Computed values

compound & space group & case & measured & method & remark & result \\
\hline
La2Cu4InGa3 & P-4m2 & - & - & r²SCAN & metallic, and in good metals electrons carry most of the heat & bulk-to-shear modulus ratio 2.40; longitudinal sound velocity 4.32 km/s; sound velocity v$_{T}$ (shear mode) 2.24 km/s; average acoustic velocity 2.51 km/s; Debye temperature 279 K; glass limit of κ$_{lat}$ 0.69 W/m·K \\
Ca$_{2}$InSn$_{3}$ & Cmmm, No. 65 & - & - & r²SCAN & - & second-order elastic constant C$_{44}$ 23.2 GPa; second-order elastic constant C$_{55}$ 26.3 GPa; second-order elastic constant C$_{66}$ 26.9 GPa \\
Cl$_{8}$CrNaPb$_{2}$ & P2/m, No. 10 & - & - & r2SCAN+U+rVV10 & - & net magnetization 0.00 μ_B/atom \\
Li2NbI6 & R-3 & - & - & r2SCAN+rVV10 & - & valence band effective density of states N$_{v}$ at 300 K 1.8e+20 cm⁻³; spacing between the uppermost valence band and the next one of like spin 0.67 eV; absolute energy difference between the majority- and minority-spin VBMs 0.78 eV \\
AlB$_{10}$Ta$_{4}$ & P6/mmm, No. 191 & - & - & HSEsol+SOC & - & DOS within ~0.4 eV of E$_{F}$ 0.210 states/eV per atom \\
O$_{9}$Ta$_{2}$Te$_{2}$ & P2$_{1}$/c, No. 14 & - & volume 14.55 Å³/atom (diffraction) & r²SCAN & - & mean atomic volume 14.9 Å³/atom \\
CaLa$_{2}$Te$_{4}$ & I$\bar{4}$2d, No. 122 & temperature: 600 K & - & r2SCAN+rVV10 & - & κ$_{lat}$ (a axis) 0.57 W/m·K; lattice contribution to the b-axis thermal conductivity 0.57 W/m·K; c-axis phonon thermal conductivity k$_{ph}$ 0.59 W/m·K \\
MnSiO3 & R-3 & - & - & optB88-vdW & doubtful & harmonic average of the effective mass of holes over crystal directions 4.132 m0 \\